Compound & Space group & System & Theory & Remark & Result & observed \\
\hline
CdZn$_{4}$S$_{4}$Te & R3m & at the lattice parameters of MgZn$_{4}$S$_{4}$Te & PBEsol & without LO-TO splitting & maximum zone-center phonon frequency (no LO-TO splitting) 344 cm⁻¹ & - \\
CsCl-type CsI & - & neutral I-site vacancy, q = 0, unpaired electrons: 1 & HSE06 & this method missed its lab check & defect formation energy (reference: ½ I2, isolated molecule) 3.83 eV & - \\
alpha-SnSe & - & Se on the Sn site, optimal growth conditions for forming the defect & r²SCAN+rVV10 with HSE06 band edges & further charges may be stable & defect formation energy at the valence band maximum (q = +2) 2.00 eV; defect formation energy at the valence band maximum (q = 0) 1.74 eV; defect formation energy at the valence band maximum (q = -1) 2.52 eV; defect formation energy at the valence band maximum (q = -2) 3.07 eV & - \\
CdIn$_{2}$Cl$_{4}$ & Pbam & - & r²SCAN+rVV10 shifted to the HSE06 gap & - & RI (long-wavelength limit) 2.15; electronic contribution to the dielectric constant 4.63; real refractive index (589 nm) 2.30; static electronic birefringence 0.055; 589 nm birefringence 0.161; photon energy at which the direct absorption coefficient reaches 1 μm⁻¹ 2.54 eV & - \\
low quartz (SiO$_{2}$) & - & vacancy–C complex (V$_{\mathrm{O}}$–C$_{\mathrm{Si}}$) & HSE06 & C_Si–v_O(+2) may not be converged; C_Si–v_O(0) may not be converged; C_Si–v_O(0) has rearranged away from the named sites & ε(2+/0) − E$_{v}$ 3.77 eV; E$_{c}$ − ε(2+/0) 4.01 eV & - \\
Pd$_{4}$AgAl$_{5}$ & P4/mmm & - & PBEsol & - & lowest q = 0 optical phonon frequency ν$_{opt}$ (minus sign if imaginary) 61.53 cm⁻¹; phonon-induced electrical resistivity parallel to the basal plane at 300 K 8.720 micro-ohm cm; phonon-limited resistivity along the c axis at 300 K 10.79 micro-ohm cm; λ$_{ep}$ 0.420; 300 K electron mean free path 13.22 nm & - \\
Sr$_{8}$As$_{3}$PBr$_{4}$ & R$\bar{3}$m & - & r²SCAN+rVV10 & - & valence-band separation E$_{v1}$ − E$_{v2}$ 0.00 eV & - \\
Sr3ZnN & Pm-3m & - & r²SCAN+rVV10 & - & B$_{0}$ 41 GPa & - \\
BiTeCl & P6$_{3}$mc & - & r²SCAN+rVV10 & - & E$_{f}$ -0.7 eV atom⁻¹ & formation enthalpy -165.2 kJ/mol, or -0.5709 eV/atom (298 K, from decomposition vapour pressure data) \\
La$_{3}$SnC & P$\bar{1}$ & - & r2SCAN & - & principal component of the electric field gradient at the tin site -7.81 ×10²¹ V/m²; EFG asymmetry parameter η at the Sn site 0.68; principal component of the electric field gradient at the carbon site -2.09 ×10²¹ V/m²; EFG asymmetry parameter η at the C site 0.21 & - \\
CsSrPrBr$_{6}$ & P$\bar{3}$1c & - & HSE06 & 4f levels left out & calculated minimum direct band gap 5.66 eV & - \\
CaZr$_{2}$S$_{4}$ & Cmcm & - & r2SCAN & - & Bader volume averaged over Ca sites 13.2 Å^3; Bader volume averaged over Zr sites 13.4 Å^3; Bader volume averaged over S sites 26.4 Å^3 & - \\
(01$\bar{1}$2) LuCuO$_{2}$ surface & R$\bar{3}$m & top layer O, then LuCu, from the bulk band edges & HSE06 & - & surface EA 1.6 eV & - \\
C13H12O3 & P21 & - & r²SCAN+rVV10 & - & C$_{11}$ 26.5 GPa; C$_{12}$ 8.3 GPa; C$_{13}$ 10.3 GPa; C$_{22}$ 22.4 GPa; C$_{23}$ 8.5 GPa; C$_{33}$ 14.9 GPa & - \\
Pt$_{4}$AgZn$_{8}$ & Pmm2 & - & r2SCAN & - & optical absorption per unit volume of a small spherical particle in water between 400 and 700 nm 18 μm²/μm³; optical absorption per unit volume of a small spherical particle in water between 700 and 1350 nm 4.7 μm²/μm³ & - \\
ScCuAl & Imma & - & r2SCAN & - & C$_{11}$ 205 GPa; C$_{12}$ 47.7 GPa; C$_{13}$ 71.5 GPa; C$_{22}$ 198 GPa; C$_{23}$ 67.4 GPa; C$_{33}$ 177 GPa & - \\
V$_{4}$Mn$_{5}$Al & P4/mmm & - & r2SCAN & - & V/N 14 Å³/atom & - \\
Rb$_{4}$PtO$_{4}$ & I4/m & - & r2SCAN & - & E$_{f}$ -1.2 eV atom⁻¹ & - \\
Sn$_{2}$GeTe$_{3}$ & P$\bar{3}$m1 & 119Sn Mössbauer spectroscopy & r²SCAN+rVV10 & - & Sn isomer shift relative to CaSnO$_{3}$ or SnO$_{2}$ 3.44 mm/s; nuclear quadrupole splitting of Sn 0.05 mm/s; principal component of the electric field gradient at the tin site -0.63 ×10²¹ V/m²; EFG asymmetry parameter η at the Sn site 0.00 & - \\
C$_{4}$H$_{2}$Cl$_{2}$N$_{4}$O$_{2}$ & C2/c & - & r²SCAN+SOC & - & magnitude of the valence-band spin splitting 0.00 meV; valence-band linear Rashba/Dresselhaus spin-splitting coefficient 0.00 eV Å; conduction-band spin splitting 0.00 meV; spin-splitting coefficient α$_{CB}$ 0.00 eV Å & - \\
Zr$_{3}$Ni$_{2}$Zn$_{9}$ & Immm & - & r2SCAN & - & plasma frequency 3.22 eV; rms Fermi velocity ⟨v_F²⟩^(1/2) 3.39 ×10⁵ m/s; resistivity–mean free path product (ρλ) 17.5 ×10⁻¹⁶ Ω m²; smallest intraband plasma frequency 2.18 eV; maximum plasma frequency 3.67 eV; ρ × λ (best axis) 13.6 ×10⁻¹⁶ Ω m² & - \\
Si$_{3}$C & P$\bar{4}$m2 & - & r2SCAN & may be too low, without LO-TO splitting & maximum phonon frequency 685 cm⁻¹ & - \\
Ba$_{4}$O$_{3}$F$_{2}$ & C2/m & - & PET-OMAD-S (machine-learned potential) & - & lowest q = 0 optical phonon frequency ν$_{opt}$ (minus sign if imaginary) 48.04 cm⁻¹; lattice thermal conductivity at 300 K, averaged over x, y and z 1.298 W/m-K; orientation-averaged phonon thermal conductivity at 300 K for isotopically pure material 1.299 W/m-K & - \\
monoclinic FeGe & - & evaluated at temperature T = 300 K & r2SCAN & - & cubic-to-harmonic force ratio in percent at classical thermal displacements 18; four-phonon share of heat-carrying phonon scattering in per cent 7; wave-like tunneling share of κ$_{L}$ in percent 7 & - \\
LaPdCuGe$_{2}$ & P4/nmm & - & r2SCAN & - & principal component of the electric field gradient at the lanthanum site 6.31 ×10²¹ V/m²; EFG asymmetry parameter η at the La site 0.00; magnitude of the La quadrupole coupling constant 31.4 MHz; highest La NQR frequency 6.74 MHz; principal component of the electric field gradient at the palladium site -2.13 ×10²¹ V/m²; EFG asymmetry parameter η at the Pd site 0.00 & - \\
cubic indium antimonide (111)A with a cubic HfW$_{2}$(111) overlayer & - & - & r²SCAN+rVV10 & this method failed a lab check: work of separation & work of separation 3.16 J/m2 & - \\
IrCu$_{2}$Zn & I$\bar{4}$m2 & - & r2SCAN & - & CIELAB lightness L* 80; CIELAB a* 3; CIELAB b* 2; chroma (C*$_{ab}$) 3 & - \\
MgCoB$_{4}$ & Pbam & - & r2SCAN & - & C$_{44}$ 134 GPa; C$_{55}$ 135 GPa; C$_{66}$ 224 GPa & - \\
Cd3AsCl3 & Pnma & - & r²SCAN+rVV10 & - & rigidity modulus 10.7 GPa; Young's modulus E 29.2 GPa; Poisson ratio 0.37; mass density 4.61 g/cm³; bulk modulus −V(∂P/∂V) 36.5 GPa; universal elastic anisotropy (A$_{U}$) 0.30 & - \\
ordered Hf$_{0.5}$Zr$_{0.5}$O$_{2}$ & I4$_{1}$md & - & r2SCAN & - & shortest Hf–O distance 2.06 Å; shortest Zr–O distance 2.07 Å & - \\
Na$_{2}$PdP & Cmcm & - & r2SCAN & - & local magnetic moment on Pd 0.12 μB; local magnetic moment on P 0.11 μB & - \\
Ta3W2Ru & P4/mmm & - & r2SCAN & - & product of resistivity and electron mean free path along the least favourable axis 15.2 ×10⁻¹⁶ Ω m² & - \\